Ca2Rh3Ir2B4 (#69) by r2SCAN => Drude plasma frequency 3.40 eV, Fermi velocity v_F (rms) 4.29 ×10⁵ m/s, ρ_0λ product 20.6 ×10⁻¹⁶ Ω m², minimum plasma frequency 2.95 eV, highest plasma frequency ω_p in any direction 3.87 eV, figure of merit ρλ along the optimal transport axis 16.6 ×10⁻¹⁶ Ω m²
Hf2N2Se (P63/mmc), N vacancy by r2SCAN with HSE06 band edges (remark: further charges may be stable) => number of singly occupied orbitals in the +3 charge state 0.00, number of singly occupied orbitals in the +2 charge state 1, number of singly occupied orbitals in the +1 charge state 0.00
SrBi2ScO6 (#146) by HSE06 => calculated E_g^dir 0.82 eV
Ga2S3 (#178) by r2SCAN => B_0 39 GPa; vs experimental value: Ga2S3 (Cc): bulk modulus = 47 GPa (powder, high-pressure X-ray diffraction)
La3Mn2N5 (#71) by r2SCAN => elastic constant C44 119 GPa, elastic constant C55 68.1 GPa, elastic constant C66 78.6 GPa
SrScZn4 (#47) by PET-OMat-S (machine-learned potential) (remark: without LO-TO splitting) => highest Γ-point phonon frequency 205 cm⁻¹
Ti4CrAlN2 (#187) by AM05 (remark: doubtful: it includes the strain energy of another functional's geometry) => formation enthalpy -1.00 eV atom⁻¹
KScGeO4 (Pnma), (010) surface by r2SCAN+rVV10 => surface formation energy 0.54 J/m^2
(10-10)-oriented Ti4GeN3 surface (#194) by r2SCAN => work function 3.12 eV
Ag5Sn (#155) by HSE03 => DOS near E_F (about ±0.2 eV) 0.255 states/eV per atom
Ca4Ir (#141) by r2SCAN => bare intraband plasma frequency ħω_p 2.78 eV, lowest of the three principal unscreened plasma energies 2.56 eV, energy of the lowest plasmon mode 4.20 eV, width of the transparent region above the plasmon frequency 0.00 eV, −Re(ε)/Im(ε) at a wavelength of 633 nm 0.74, solar absorptance of an opaque sample 40 %
LaHgHfP3 (#11) by PBEsol => lowest zone-centre optic mode frequency (negative when imaginary) 46.14 cm⁻¹
BaYbCo4O7 (#33) by r2SCAN+U => formation enthalpy -1.97 eV atom⁻¹
Lu3Fe4Ge4 (#71) by r2SCAN => formation enthalpy -0.49 eV atom⁻¹
TiCuZnSn (#47) by r2SCAN => V_zz(Sn) 17.7 ×10²¹ V/m², EFG asymmetry parameter η at the Sn site 0.19
SrClBr (P21/m) by PBEsol => average volume per atom 31.7 A^3/atom
Fe4AlGe (P3m1), double counting: fixed, bands: pbesol, kelvin: 600 by PBEsol+DMFT at 600 K with a fixed double counting => relative DMFT spectral weight of the magnetic ions at the poorer gap edge (taken as 0 for no gap or a gap set by a wide band) 0.00 %, DMFT lasting moment m averaged over the Fe sites 1.24 μB
ZrSnSSe3 (#156), at 1 GPa by r2SCAN+D3(BJ) => lowest zone-centre optic mode frequency (negative when imaginary) 27.27 cm⁻¹
C10H4F2O2S (#62) by r2SCAN+rVV10 => hole effective mass along c 6.2 m₀, hole effective mass along the a axis 49 m₀
Sr3Ga3Si2SbO14 (#150) by PBEsol => formation enthalpy -2.57 eV atom⁻¹
LaSiO (C2/m) by PBEsol => formation enthalpy -2.16 eV atom⁻¹
CaPd2Ge2 (#139), neutral missing germanium atom, germanium-rich environment by r2SCAN => formation energy before geometry optimization 1.86 eV, change in total magnetic moment 0.0 μB
(100)-oriented DyMoO4Cl surface (#12), terminated by O over Cl and Mo by r2SCAN => surface formation energy 0.52 J/m^2
BaScS2F (#123) by r2SCAN+SOC => intrinsic electron or hole concentration at 900 K 2.5e+15 cm^-3